With revTPSS, we obtain for Sc2Ni2Se7 (scandium nickel selenide) (Fd-3m) a calculated band gap of 0.00 eV. Calculations on Cu2 S3 Si1 (Imm2) with r²SCAN yield an elastic constant (C11) of 138 GPa, an elastic constant (C12) of 45.1 GPa, an elastic constant (C13) of 76.3 GPa, an elastic constant (C22) of 157 GPa, an elastic constant (C23) of 70.0 GPa and an elastic constant (C33) of 122 GPa. Calculations on Ag2 Br2 I2 Zn1 (P1) with GGA-PBEsol (remark: without LO-TO splitting) yield a highest zone-center phonon frequency of 203 cm-1. With r²SCAN, we obtain for Ba2RhPtGa intermetallic (P4/nmm) an elastic constant (C11) of 83.8 GPa, an elastic constant (C12) of 35.7 GPa, an elastic constant (C13) of 24.2 GPa, an elastic constant (C33) of 51.8 GPa, an elastic constant (C44) of 10.6 GPa and an elastic constant (C66) of 34.2 GPa. With r²SCAN, we obtain for La2Rh3Ir2B4 (lanthanum rhodium iridium boride) (Fmmm) a resistivity times mean free path along worst axis of 39.7 ×10⁻¹⁶ Ω m². With vdW-DF-C09, we obtain for ZnSe (zinc selenide) a volume of 23.2 Å³/atom. In experiments on it, the volume is 22.55 Å³/atom (diffraction). Calculations on Ca3Pd5Al2 intermetallic (P4/mbm) with r²SCAN yield an electrons per atom (filled shells, Pd 4d) of 9.5, a band centre from the Fermi level (filled shells, Pd 4d) of -3.25 eV, an electrons per atom (filled shells, Al 3p) of 2.3 and a band centre from the Fermi level (filled shells, Al 3p) of -3.23 eV. Calculations on As2 P3 S1 Sc6 (C2/m) with r²SCAN yield a field gradient Vzz (As) of 0.24 ×10²¹ V/m², a field gradient's asymmetry (As) of 0.63, a quadrupole coupling size (As) of 1.83 MHz, a highest NQR line (As) of 0.976 MHz, a field gradient Vzz (S) of -0.80 ×10²¹ V/m² and a field gradient's asymmetry (S) of 0.17. With r²SCAN, we obtain for Ti6SnBi intermetallic (Pm-3) (remark: metallic, and in good metals electrons carry most of the heat) a bulk over shear modulus of 1.90, a longitudinal sound speed of 5.16 km/s, a transverse sound speed of 2.87 km/s, a mean sound speed of 3.20 km/s, a Debye temperature of 359 K and a minimum lattice thermal conductivity of 0.87 W/(m K). Calculations on NiIrTe4 (P2/m) with r²SCAN+rVV10 yield an exfoliation energy of 40.9 meV/Å², an exfoliation energy of 181 meV/atom, a layer states at Fermi level of 0.47 per eV per atom, a layer work function of 4.97 eV and a layer thickness between outermost nuclei of 2.92 Å. Calculations on Ru6Al5P (ruthenium aluminum phosphide) (Immm) with r²SCAN yield a shear modulus of 121 GPa, a Young's modulus of 309 GPa, a Poisson ratio of 0.28, a density of 8.23 g/cm³, a hydrostatic bulk modulus of 231 GPa and a universal anisotropy index of 0.01. With r²SCAN, we obtain for FeB-type YbCu a resistivity times mean free path along worst axis of 22.3 ×10⁻¹⁶ Ω m². Calculations on ZrW4O12 (zirconium tungsten oxide) (I4/mmm) with r²SCAN yield a formation energy of -2.39 eV/atom. Calculations on Li2CuO2 (Immm) (at 300 K) with r²SCAN yield a median speed (heat carriers along the worst direction) of 2.6 km/s and a median lifetime (heat carriers along the worst direction) of 12 ps. With r²SCAN, we obtain for Lu2RuSn2 intermetallic (Pbam) a shear modulus of 50 GPa and a Young's modulus of 128 GPa. Calculations on Ti4WCo5 (P4/mmm) with r²SCAN+SOC yield an orbital moments (spins along a, W) of -0.063 μB.